DFT results

IrMoTa₂ (Fm3̄m, no. 225), pH: 7 by a Pourbaix diagram (r²SCAN, with tabulated energies of ions and oxides) => driving force to decompose in water at pH 7 and 1.23 V 6.87 eV per atom, share of its atoms other than O and H that dissolve or leave as gas at pH 7 and 1.23 V 21 %, volume of the solids with oxygen that it turns into at pH 7 and 1.23 V, over its own 2.1